| compound | space group | system | theory | remark | result | experiment |
|---|---|---|---|---|---|---|
| KLuCr2O8 | P-3m1 | - | r2SCAN meta-GGA | - | distance to the next valence band 0.04 eV | - |
| Ca2MgCrN4 | Pmn21 | - | r2SCAN meta-GGA | signs depend on the cell's orientation | second-harmonic coefficient (d33) -10.3 pm/V; second-harmonic coefficient (d32) 3.97 pm/V; second-harmonic coefficient (d31) 3.52 pm/V | - |
| tetragonal AlInAs2(100) [zincblende (110)] with a delafossite PtCoO2(01-12) overlayer | - | - | r2SCAN+rVV10 | - | shortest distance across 1.87 Å; interface dipole 0.81 eV | - |
| GeSb3Se6 | R3 | - | r2SCAN+rVV10 | - | states at Fermi level with spin-orbit coupling 0.30 per eV per atom | - |
| orthorhombic YF3(010) with a cubic LaPt2(110) overlayer | - | - | r2SCAN+rVV10 | - | shortest distance across 2.35 Å; interface dipole 0.14 eV | - |
| Fr4KBr5 | I4/m | - | r2SCAN+SOC | - | valence spin splitting 0.00 meV; valence spin splitting coefficient α 0.00 eV Å; conduction spin splitting 0.00 meV; conduction spin splitting coefficient α 0.00 eV Å | - |
| Ga3P2As | I-4m2 | -3% (001) biaxial strain | DFT (PBEsol) | - | energy relative to the unstrained cell 17.40 meV/atom; mean in-plane stress, positive in tension -4.400 GPa | - |
| Al3BN4 | R3m | - | HSE06 hybrid DFT | - | computed band gap 4.23 eV | - |
| ZnN2H4Te | P2_1 | neutral H vacancy (V_H) (site 3 of 4), 32 atoms per supercell | r2SCAN meta-GGA | - | net spin moment of the cell 1 μB | - |
| La8CuZn2 | C2/m | - | r2SCAN meta-GGA | - | field gradient Vzz (Cu) 1.09 ×10²¹ V/m²; field gradient's asymmetry (Cu) 0.54; quadrupole coupling size (Cu) 5.79 MHz; highest NQR line (Cu) 3.03 MHz; field gradient Vzz (Zn) -2.84 ×10²¹ V/m²; field gradient's asymmetry (Zn) 0.46 | - |
| Ca4CdO5 | I4/m | - | r2SCAN shifted to the HSE06 gap | - | refractive index at long wavelengths 1.90; electronic permittivity 3.62; refractive index at 589 nm 1.94; birefringence at long wavelengths 0.006; birefringence at 589 nm 0.008; Abbe number 34 | - |
| BaFeZnP2 | P4/nmm | - | r2SCAN meta-GGA | - | density 5.26 g/cm³; energy above competing phases 13 meV/atom; cohesive energy 3.80 eV/atom; states at Fermi level 0.05 per eV per atom | - |
| Zn0.0625Cd0.9375S0.0625Se0.9375/In0.1875Ga0.8125Sb heterojunction, coherently strained to (110)-oriented AlSb | - | - | HSE06+SOC | this method failed a lab check: barrier for electrons | electron barrier from the first layer into the second 0.530 eV | - |
| Ca2MgNi2 | C2/c | - | r2SCAN meta-GGA | - | volume 21.1 Å³ per atom | - |
| Cu2CdSnTe2Se2 | Fmm2 | - | HSE06+SOC | - | hole mass in the heaviest direction 1.2 m_e; hole density of states mass 0.36 m_e; effective density of valence states at 300 K 5.4e+18 per cm³ | - |
| scheelite-type SrMoO4(001) covered by Sr(001) | - | - | r2SCAN+rVV10 with HSE06 band edges | - | electron barrier 0.48 eV | - |
| baghdadite (Ca3ZrSi2O9) | - | Zr-on-Si antisite defect (Zr_Si), Wyckoff 4e, x = 0.17, y = 0.62, z = 0.68 | r2SCAN with HSE06 band edges | - | transition level above valence band (0/-1) 5.54 eV; transition level below conduction band (0/-1) 0.80 eV; transition level above valence band (-1/-3) 5.67 eV; transition level below conduction band (-1/-3) 0.66 eV; transition level above valence band (-3/-4) 6.22 eV; transition level below conduction band (-3/-4) 0.12 eV | - |
| Rb2SrAs2O6 | C2/m | - | r2SCAN meta-GGA | - | electron mass (at 19° from [101]) 2.0 m_e; electron mass (across that direction) 0.78 m_e | - |
| Cu6Zn5 | Immm | - | r2SCAN meta-GGA | - | absorption of a small sphere in water (400 to 700 nm) 20 μm²/μm³; absorption of a small sphere in water (700 to 1350 nm) 2.0 μm²/μm³ | - |
| monoclinic hafnium dioxide | - | complex formed by Hf-site Zr and Hf-site La (Zr_Hf–La_Hf) | PBE0 | - | transition level above valence band (+2/+1) 0.60 eV; transition level above valence band (+1/0) 0.69 eV; transition level above valence band (0/-1) 1.12 eV | - |
| NaCaIrH6 | I-4m2 | - | HSE06+BSE | - | refractive index at 589 nm with excitons 2.149 | - |
| L12 TaRh3 | - | Ta-site Na (Na_Ta), 1-in-8 replacement | r2SCAN+rVV10 | - | substitution energy 3.77 eV | - |
| Mg8Rh2Zn | C2/m | - | r2SCAN meta-GGA | - | field gradient Vzz (Rh) 1.25 ×10²¹ V/m²; field gradient's asymmetry (Rh) 0.98; field gradient Vzz (Zn) 3.81 ×10²¹ V/m²; field gradient's asymmetry (Zn) 0.95; quadrupole coupling size (Zn) 11.2 MHz; highest NQR line (Zn) 3.00 MHz | - |
| calcium titanium oxide (CaTiO3) | P2_1/c | - | r2SCAN meta-GGA | - | field gradient Vzz (Ca) -4.80 ×10²¹ V/m²; field gradient's asymmetry (Ca) 0.28; quadrupole coupling size (Ca) 4.73 MHz; highest NQR line (Ca) 1.01 MHz; field gradient Vzz (Ti) -6.80 ×10²¹ V/m²; field gradient's asymmetry (Ti) 0.22 | CaTiO3 (Pnma): field gradient asymmetry = 0.75 (for Ca, by solid-state nuclear magnetic resonance, on a powder), quadrupole coupling = 2.09 MHz (for Ca, for ⁴³Ca, by solid-state nuclear magnetic resonance, on a powder) |